Simulation summary

Compound  Space group  Case  measured  Functional  Remark  Result
Ni3InSn2  No. 191  -  -  r2SCAN, harmonic  -  edge wavenumber ratio ν_high/ν_low for the first gap in the r2SCAN lattice vibration spectrum (1 in the absence of a gap) 1; zero-point energy (r2SCAN) 28.7 meV per atom; harmonic vibrational entropy at 298 K from r2SCAN 208.8 J/(mol K)
LiNO2·H2O  P21/c  -  -  r2SCAN+rVV10  -  molar heat capacity at constant volume at 50 K 19.6 J/(mol K); molar heat capacity at constant volume at 100 K 47.6 J/(mol K); molar heat capacity at constant volume at 200 K 79.8 J/(mol K); molar heat capacity at constant volume at 298 K 98.7 J/(mol K); molar heat capacity at constant volume at 600 K 130.9 J/(mol K); molar heat capacity at constant volume at 1000 K 149.1 J/(mol K)
Nb2PtCu  No. 12  -  -  PBEsol+DMFT  -  Sommerfeld coefficient γ 8.008 mJ/(mol K²)
Hf3TiCN3  No. 221  -  -  PBEsol+DMFT  -  Sommerfeld coefficient γ 7.672 mJ/(mol K²)
CaAg6In6  Immm  -  -  DFT (r2SCAN)  -  distance to the convex hull 0.0 meV per atom; E_coh 2.78 eV per atom; DOS at the Fermi level 0.33 per eV per atom; band value of the electronic specific heat coefficient 10.3 mJ/(mol K²); D_calc 8.34 g/cm³
Ti2Rh3In2  No. 166  -  -  DFT (r2SCAN)  -  distance to the convex hull 0.0 meV per atom; E_coh 5.09 eV per atom; DOS at the Fermi level 0.37 per eV per atom; band value of the electronic specific heat coefficient 6.09 mJ/(mol K²); D_calc 8.80 g/cm³
non-crystalline hafnium lanthanum oxide (La/(Hf+La) = 0.36)  -  -  -  r2SCAN+rVV10  a learned potential made the glass  phonon contribution to the entropy at 300 K 2.71 k_B per atom; zero-point energy 61.0 meV per atom
Ti4Co3Cu  No. 47  -  -  DFT (r2SCAN)  -  distance to the convex hull 32 meV per atom; E_coh 4.91 eV per atom; DOS at the Fermi level 0.55 per eV per atom; band value of the electronic specific heat coefficient 10.48 mJ/(mol K²); D_calc 6.58 g/cm³
Ca8Pt2Si  No. 8  -  -  DFT (r2SCAN)  -  distance to the convex hull 108 meV per atom; E_coh 3.48 eV per atom; DOS at the Fermi level 0.47 per eV per atom; band value of the electronic specific heat coefficient 12.3 mJ/(mol K²); D_calc 3.71 g/cm³; E_form (SOC) -0.495 eV per atom
Zn2SbTi3O8  No. 166  (10-10) biaxial strain, ε = -1%  -  PBEsol+DMFT  -  Sommerfeld coefficient γ 22.86 mJ/(mol K²)
Ni8Al  No. 139  -  -  PBEsol+DMFT  -  Sommerfeld coefficient γ 84.231 mJ/(mol K²)
LaNiO3  No. 74  (001) biaxial strain, ε = -3%  LaNiO3 (R-3c): Sommerfeld coefficient = 11.7 mJ/(mol K²) (on a single crystal)  PBEsol+DMFT  -  Sommerfeld coefficient γ 8.250 mJ/(mol K²)